Computed values

With r2SCAN, we obtain for Ca2Ni5C3 (P4/mbm) a formation energy relative to the convex hull of 7 meV/atom, a cohesive energy of 5.21 eV atom⁻¹, a N(E_F) of 0.60 per eV per atom, a Sommerfeld parameter γ from the bare DOS at E_F of 14.2 mJ/(mol K²) and a calculated density of 5.27 g/cm3.
Calculations on a-SiOxNy (N/(N+O) = 0.9) with r²SCAN+rVV10 (remark: a learned potential made the glass) yield a vibrational entropy at 300 K of 1.202 k_B per atom and a zero-point energy (ZPE) of 111 meV/atom.
With r2SCAN, we obtain for hcp Fe a lowest zone-center optical phonon frequency (negative if imaginary) of 245.2 1/cm, an average linear CTE at 300 K of 7.457 10⁻⁶/K, an α_⊥c(300 K) of 6.109 10⁻⁶/K, a linear thermal expansivity along c at 300 K of 10.15 10⁻⁶/K, a mode-averaged Grüneisen parameter at T = 300 K of 1.868 and a heat capacity C_p at 300 K of 23.11 J/(mol K). As measured, Fe (Im-3m) has a Grüneisen parameter of 1.6 (derived from expansion, compressibility and heat capacity) and a heat capacity of 24.8 J/(mol K). As measured, Fe (alpha, Im-3m) has a linear thermal expansion coefficient of 12.1 10⁻⁶/K. As measured, Fe (bcc, Im-3m) has a linear thermal expansion coefficient of 12 10⁻⁶/K (298 K). As measured, Fe (α, bcc, Im-3m) has a linear thermal expansion coefficient of 11.9 10⁻⁶/K (273 to 373 K).
Calculations on NbN2 (C2/m) with PET-MAD, harmonic, at constant volume, on a structure that the potential relaxed and DFT didn't yield a harmonic phonon heat capacity at 298 K calculated with a machine-learned potential of 52.8 J/(mol K).
Calculations on Ti4ZnBi2 (I4/mcm) with r²SCAN+DMFT at 600 K with a fixed double counting yield a magnetic-ion character at the poorer band edge in DMFT, set to 0 if gapless or if a wide band determines the gap of 0.00 % and an electronic heat capacity coefficient by DMFT of 32.9 mJ/(mol K²).
Calculations on Y3Ru2Rh (P4/mmm) with r2SCAN yield a formation energy relative to the convex hull of 12 meV/atom, a cohesive energy of 5.57 eV atom⁻¹, a N(E_F) of 0.50 per eV per atom, a Sommerfeld parameter γ from the bare DOS at E_F of 7.14 mJ/(mol K²) and a calculated density of 8.07 g/cm3.
Calculations on Sc4Ru2CuAl (R-3m) with r2SCAN yield a formation energy relative to the convex hull of 44 meV/atom, a cohesive energy of 5.04 eV atom⁻¹, a N(E_F) of 0.51 per eV per atom, a Sommerfeld parameter γ from the bare DOS at E_F of 9.52 mJ/(mol K²) and a calculated density of 5.73 g/cm3.
Calculations on Sc2Zr2Ta7C9 (R-3m) with r²SCAN, harmonic, at constant volume yield a C_V(298 K) from r2SCAN harmonic phonons of 372 J/(mol K).
Calculations on ZrFeAs (Pnma) with r2SCAN yield a formation energy relative to the convex hull of 117 meV/atom, a cohesive energy of 5.18 eV atom⁻¹, a N(E_F) of 0.34 per eV per atom, a Sommerfeld parameter γ from the bare DOS at E_F of 2.43 mJ/(mol K²) and a calculated density of 7.67 g/cm3.
Calculations on the (110) surface of Nb2CrRu (P4/mmm) (4.4 Å film) with PBEsol+DMFT yield a γ of 35.304 mJ/(mol K²).
Calculations on Ba2PaO4 (Pbam) with r2SCAN yield a constant-volume heat capacity at 50 K of 42.0 J/(mol K), a constant-volume heat capacity at 100 K of 87.5 J/(mol K), a constant-volume heat capacity at 200 K of 136.5 J/(mol K), a constant-volume heat capacity at 298 K of 154.7 J/(mol K), a constant-volume heat capacity at 600 K of 169.4 J/(mol K) and a constant-volume heat capacity at 1000 K of 172.9 J/(mol K).
With r2SCAN, we obtain for Ag3In2Sn (Cmcm) a formation energy relative to the convex hull of 69 meV/atom, a cohesive energy of 2.76 eV atom⁻¹, a N(E_F) of 0.37 per eV per atom, a Sommerfeld parameter γ from the bare DOS at E_F of 5.28 mJ/(mol K²), a calculated density of 8.47 g/cm3 and a spin-orbit-corrected formation energy per atom of 0.020 eV atom⁻¹.
With r²SCAN+rVV10, we obtain for a-Si0.51B0.29Ba0.2OxNy (N/(N+O) = 0.21) (remark: a learned potential made the glass) a vibrational entropy at 300 K of 1.97 k_B per atom and a zero-point energy (ZPE) of 103 meV/atom.
With r2SCAN, we obtain for cubic NiP2 (Pa-3) a lowest zone-center optical phonon frequency (negative if imaginary) of 170.6 1/cm, an average linear CTE at 300 K of 7.153 10⁻⁶/K, a mode-averaged Grüneisen parameter at T = 300 K of 1.314, a heat capacity C_p at 300 K of 62.31 J/(mol K) and an entropy at 298.15 K of 55.98 J/(mol K). Experimentally, it has a heat capacity of 66.96 J/(mol K) (cubic pyrite type, ceramic, 303.64 K, calorimetry with 4He cooling). Experimentally, NiP2 (C2/c) has a standard entropy of 73.3 J/(mol K) (298 K).
Calculations on V2GeC MAX phase with r2SCAN yield a superconducting pairing gap of 0.30 meV, a relative spread of the superconducting gap of 81 %, a London penetration length of 58 nm, a coherence length ξ of 160 nm, an electronic specific heat coefficient γ including electron-phonon enhancement of 9.5 mJ/(K² mol of formula units) and a density of states at the Fermi level for both spins of 0.68 per eV per atom. As measured, it has a Sommerfeld coefficient of 19 mJ/(mol K²) (MAX phase, low-temperature heat capacity).
With r2SCAN, we obtain for Cu2RuGa (P4/mmm) a formation energy relative to the convex hull of 61 meV/atom, a cohesive energy of 4.34 eV atom⁻¹, a N(E_F) of 0.37 per eV per atom, a Sommerfeld parameter γ from the bare DOS at E_F of 3.52 mJ/(mol K²) and a calculated density of 9.71 g/cm3.
With r2SCAN, we obtain for CaMnOSe (Cmc2_1) a constant-volume heat capacity at 50 K of 24.0 J/(mol K), a constant-volume heat capacity at 100 K of 52.8 J/(mol K), a constant-volume heat capacity at 200 K of 78.8 J/(mol K), a constant-volume heat capacity at 298 K of 88.8 J/(mol K), a constant-volume heat capacity at 600 K of 96.8 J/(mol K) and a constant-volume heat capacity at 1000 K of 98.8 J/(mol K).
Calculations on IrCoZnGa (F-43m) with PBEsol+DMFT yield a γ of 4.572 mJ/(mol K²).
Calculations on ScNi4Al (F-43m) with r2SCAN yield a formation energy relative to the convex hull of 32 meV/atom, a cohesive energy of 4.84 eV atom⁻¹, a N(E_F) of 0.75 per eV per atom, a Sommerfeld parameter γ from the bare DOS at E_F of 10.56 mJ/(mol K²) and a calculated density of 6.76 g/cm3.
With PBEsol+DMFT, we obtain for Mn2MoN (R3m) (biaxial ε_∥ = -1%, (11-20) plane) a γ of 21.296 mJ/(mol K²).
With r2SCAN, we obtain for ScAgGa (P-6m2) a formation energy relative to the convex hull of 7 meV/atom, a cohesive energy of 3.71 eV atom⁻¹, a N(E_F) of 0.58 per eV per atom, a Sommerfeld parameter γ from the bare DOS at E_F of 4.11 mJ/(mol K²) and a calculated density of 6.71 g/cm3.
With PET-MAD, harmonic, on a structure that the potential relaxed and DFT didn't, we obtain for Ba3WInP4 (C2/c) an upper-to-lower edge frequency ratio of the lowest phonon band gap (machine-learning potential, 1 if no gap) of 1.03, a zero-point vibrational energy (ZPVE) from a machine-learning interatomic potential of 29.6 meV/atom and a vibrational entropy at 298 K by a learned potential of 349.2 J/(mol K).
Calculations on SrPdZn (P63/mmc) with r2SCAN yield a formation energy relative to the convex hull of 0.0 meV/atom, a cohesive energy of 3.03 eV atom⁻¹, a N(E_F) of 0.40 per eV per atom, a Sommerfeld parameter γ from the bare DOS at E_F of 2.82 mJ/(mol K²) and a calculated density of 6.00 g/cm3.
Calculations on NbFeGe2 (P4/nmm) with r2SCAN yield a formation energy relative to the convex hull of 0.0 meV/atom, a cohesive energy of 5.00 eV atom⁻¹, a N(E_F) of 0.35 per eV per atom, a Sommerfeld parameter γ from the bare DOS at E_F of 3.28 mJ/(mol K²) and a calculated density of 7.98 g/cm3.
Calculations on Th2RuB10 (Pbam) with r2SCAN yield a formation energy relative to the convex hull of 0.0 meV/atom, a cohesive energy of 6.80 eV atom⁻¹, a N(E_F) of 0.19 per eV per atom, a Sommerfeld parameter γ from the bare DOS at E_F of 6.0 mJ/(mol K²), a calculated density of 8.12 g/cm3 and a spin-orbit-corrected formation energy per atom of -0.638 eV atom⁻¹.
With r2SCAN, we obtain for PuPt5 (P6/mmm) a formation energy relative to the convex hull of 0.0 meV/atom, a cohesive energy of 5.95 eV atom⁻¹, a N(E_F) of 0.87 per eV per atom, a Sommerfeld parameter γ from the bare DOS at E_F of 12.24 mJ/(mol K²), a calculated density of 18.46 g/cm3 and a spin-orbit-corrected formation energy per atom of -0.656 eV atom⁻¹. As measured, PuPt5 (phase not stated) has a formation enthalpy of -265 kJ/mol, or -0.457 eV/atom (298 K, Knudsen effusion mass spectrometry).
Calculations on Sr2PtH6 (Cmce) with r2SCAN yield a constant-volume heat capacity at 50 K of 41.4 J/(mol K), a constant-volume heat capacity at 100 K of 64.8 J/(mol K), a constant-volume heat capacity at 200 K of 89.1 J/(mol K), a constant-volume heat capacity at 298 K of 115.2 J/(mol K), a constant-volume heat capacity at 600 K of 170.1 J/(mol K) and a constant-volume heat capacity at 1000 K of 198.9 J/(mol K).
With PBEsol+DMFT, we obtain for Sm2FeGe4 (Amm2) a γ of 19.579 mJ/(mol K²).
Calculations on Pr2Fe17N3 (R-3m) with r2SCAN yield a formation energy relative to the convex hull of 90 meV/atom, a N(E_F) of 0.34 per eV per atom, a Sommerfeld parameter γ from the bare DOS at E_F of 17.8 mJ/(mol K²), a calculated density of 7.45 g/cm3 and a total magnetic moment without the 4f contribution of 44.92 μB per formula unit.
With r²SCAN+U+rVV10, we obtain for KSrCu2Cl6 (P-1) a formation energy relative to the convex hull of 117 meV/atom, a N(E_F) of 0.88 per eV per atom, a Sommerfeld parameter γ from the bare DOS at E_F of 20.7 mJ/(mol K²) and a calculated density of 2.67 g/cm3.
Calculations on Ca4AgSnN2 (Amm2) with r2SCAN yield a formation energy relative to the convex hull of 39 meV/atom, a cohesive energy of 3.79 eV atom⁻¹, a N(E_F) of 0.24 per eV per atom, a Sommerfeld parameter γ from the bare DOS at E_F of 4.48 mJ/(mol K²), a calculated density of 4.05 g/cm3 and a spin-orbit-corrected formation energy per atom of -0.788 eV atom⁻¹.
With r²SCAN+rVV10, we obtain for amorphous Si64C36 at 2.368 g/cm³ (remark: a learned potential made the glass) a vibrational entropy at 300 K of 1.62 k_B per atom and a zero-point energy (ZPE) of 86.8 meV/atom.